First-principles data

r²SCAN+rVV10 run on a-(ZnO)0.4(SnO2)0.344(In2O3)0.111(WO3)0.144 (remark: a learned potential made the glass) finished: Cahill-Pohl minimum thermal conductivity at 300 K = 0.89 W/(m K), Cahill-Pohl minimum thermal conductivity at high temperature = 0.99 W/(m K), longitudinal speed of sound = 4.81 km/s, transverse speed of sound = 2.44 km/s
HSE06 run on cubic Y2O3, pair made of a hafnium atom occupying an yttrium lattice site and a zirconium atom occupying an yttrium lattice site finished: binding energy (positive if they attract) (Hf_Y(+1) + Zr_Y(+1) → Hf_Y–Zr_Y(+2)) = -0.30 eV, binding energy (positive if they attract) (Hf_Y(+1) + Zr_Y(0) → Hf_Y–Zr_Y(+1)) = 0.01 eV, binding energy (positive if they attract) (Hf_Y(0) + Zr_Y(0) → Hf_Y–Zr_Y(0)) = 0.26 eV, binding energy (positive if they attract) (Hf_Y(0) + Zr_Y(-1) → Hf_Y–Zr_Y(-1)) = 0.17 eV
r2SCAN run on hexagonal LaAgHg in P-6m2 finished: plasma frequency = 4.16 eV, rms Fermi velocity = 6.01 ×10⁵ m/s, resistivity times mean free path = 18.3 ×10⁻¹⁶ Ω m², lowest plasma frequency = 3.72 eV, highest plasma frequency = 4.37 eV, resistivity times mean free path along best axis = 17.0 ×10⁻¹⁶ Ω m²
HSE06 run on monoclinic Sr5PbTe6 in C2/m finished: calculated least direct gap = 3.11 eV, calculated band gap with spin-orbit coupling = 2.44 eV, calculated least direct gap with spin-orbit coupling = 2.65 eV
MVS run on tetragonal CsKCa2Sb2 in P4mm (remark: doubtful) finished: hole mass (harmonic mean over directions) = 3.011 m_e
r2SCAN run on Zr5Ni in P4/mmm finished: interband ε2 (0.5 eV) = 120, interband ε2 (0.75 eV) = 78, interband ε2 (1 eV) = 56, interband ε2 (1.25 eV) = 36, interband ε2 (1.5 eV) = 28, interband ε2 (2 eV) = 19
r²SCAN+U run on trigonal KCaPuF6 in P-31c finished: nearest neighbours (Ca–F) = 2.26 Å, nearest neighbours (Pu–F) = 2.30 Å, nearest neighbours (K–F) = 2.68 Å
r²SCAN+rVV10 shifted to the HSE06 gap run on orthorhombic PO2F in P212121 finished: onset of direct absorption at 1 per μm = 7.89 eV, calculated onset above band gap = 0.19 eV, onset of direct absorption at 10 per μm = 9.26 eV, direct absorption at 589 nm = 0.00 per μm, efficiency of an ideal solar cell 0.5 μm thick by direct absorption = 0.0 %
SevenNet-l3i5 (machine-learned potential) run on monoclinic TiV2CN2 in Cm finished: lowest optical phonon at the zone centre (negative if imaginary) = 201.7 cm⁻¹
HSE06 run on Ti2Pd2AlSb in I-42d, Se on Sb's site (remark: further charges may be stable) finished: transition level above valence band (+1/0) = 0.85 eV, transition level below conduction band (+1/0) = 0.02 eV
r2SCAN run on orthorhombic La2RuRh4B4 in Fmmm finished: unscreened plasma energy of free electrons = 2.64 eV, least unscreened plasma energy over polarisations = 2.32 eV, lowest plasmon = 12.87 eV, sunlight absorbed by an opaque piece = 46 %, daylight through a 10 nm film = 21 %, width of hyperbolic range = 0.00 eV
r2SCAN run on cubic Sc3HgO in Pm-3m finished: mean Bader charge (Sc) = 1.45 e, mean Bader charge (Hg) = -2.73 e, mean Bader charge (O) = -1.61 e
r2SCAN run on La3Rh2Sn7 in Cmmm finished: mean Bader charge (La) = 1.45 e, mean Bader charge (Rh) = -1.10 e, mean Bader charge (Sn) = -0.31 e
r2SCAN run on tetragonal YVSn in P4/nmm finished: sizes of spin moments (with spin-orbit coupling, V) = 2.19 μB
r2SCAN run on Heusler Co2FeGa finished: volume = 11.4 Å³ per atom [measured: volume 11.80 Å³/atom (diffraction)]
r2SCAN run on orthorhombic IrGaAl2 in Cmcm finished: states at Fermi level with spin-orbit coupling = 0.31 per eV per atom
r²SCAN+rVV10 run on rhombohedral K3Ce3MgS8 in R-3m finished: magnetisation = 0.028 T, spin polarisation at Fermi level = 100 %
PBEsol run on In5AlAs2Sb4 in P3m1, +1% biaxial strain in the (0001) plane finished: lowest optical phonon at the zone centre (negative if imaginary) = 23.53 cm⁻¹
r2SCAN run on CaPd4P3 in P4/mmm finished: elastic constant (C11) = 197 GPa, elastic constant (C12) = 87.6 GPa, elastic constant (C13) = 111 GPa, elastic constant (C33) = 219 GPa, elastic constant (C44) = 48.1 GPa, elastic constant (C66) = 36.4 GPa
r²SCAN+rVV10 run on hexagonal MoTe2(0001)/Sr3P4(010) junction finished: work of separation = 0.438 J/m², shortest distance across = 3.36 Å, interface dipole = 0.895 eV
r²SCAN+rVV10 run on rhombohedral Sn4Sb2P in R-3m finished: volume = 27.0 Å³ per atom
r2SCAN run on tetragonal URh6In in P4/mmm finished: resistivity times mean free path along worst axis = 11.7 ×10⁻¹⁶ Ω m²
r2SCAN run on hexagonal Sc2O2S in P63/mmc finished: rms displacement along one axis at 298 K (Sc) = 0.065 Å, rms displacement along one axis at 298 K (O) = 0.071 Å, rms displacement along one axis at 298 K (S) = 0.069 Å
r²SCAN with hybrid band edges run on Ge0.9Al0.1O1.95–4H-SiC interface (remark: a learned potential made the glass) finished: hole barrier = 3.553 eV